First-principles data

Within PET-OMAD-S (machine-learned potential), GeTiW [P4/nmm] is found to have an average volume per atom of 15.0 Å³/atom.
Mg3N4PbSr [Cm] (-1.5% strain applied along the [001] axis) was studied in PET-OMat-S (machine-learned potential), where its average volume per atom equals 15.0 Å³/atom.
Within EAM (force field), CuPt4 [I4/mmm] is found to have an average volume per atom of 14.2 Å³/atom.
AsSSn2 [R-3m] (-2.4% strain applied along the [11-20] axis) was studied in PET-OMat-S (machine-learned potential), where its average volume per atom equals 24.2 Å³/atom.
Within r2SCAN+rVV10, selenium disulphide [C2] is found to have an average volume per atom of 25.4 Å³/atom.
RhTe2 [Pnma] was studied in r2SCAN, where its average volume per atom equals 24.3 Å³/atom. In the lab, RhTe2 (Pa-3) shows a volume of 22.27 Å³/atom (diffraction).
Within r2SCAN, Ba8PdSn2 [C2/m] is found to have an average volume per atom of 44.3 Å³/atom.
Within r2SCAN, Na3Y3HfS8 [R-3m] is found to have an average volume per atom of 23.6 Å³/atom.
N6ScZr5 [C2/m] (P = 4 GPa) was studied in PBEsol, where its average volume per atom equals 11.5 Å³/atom.
rock-salt GaTe [Fm-3m] (-0.75% uniaxial strain along [001]) was studied in LDA, where its average volume per atom equals 23.7 Å³/atom. As measured, unstrained GaTe (C2/m) has a volume of 29.94 Å³/atom (diffraction).
Within BEEF-vdW, Cu2Ta3 [I4/mmm] is found to have an average volume per atom of 16.1 Å³/atom.
Within r2SCAN+rVV10, a configurationally random alloy of Bi1.75Cr0.25Te3 [R-3m] is found to have an average volume per atom of 34.0 Å³/atom.
SrTiV2O8 [C2/m] was studied in r2SCAN, where its average volume per atom equals 14.4 Å³/atom.
Within PBEsol, Ni3Rh2 [Immm] is found to have an average volume per atom of 11.7 Å³/atom.
Within BEEF-vdW, BaO4Sr [Cmmm] ((100) in-plane biaxial strain of -0.5%) is found to have an average volume per atom of 16.1 Å³/atom.
CaLaPd2As2 [C2/m] was studied in HSE06, where its average volume per atom equals 21.8 Å³/atom.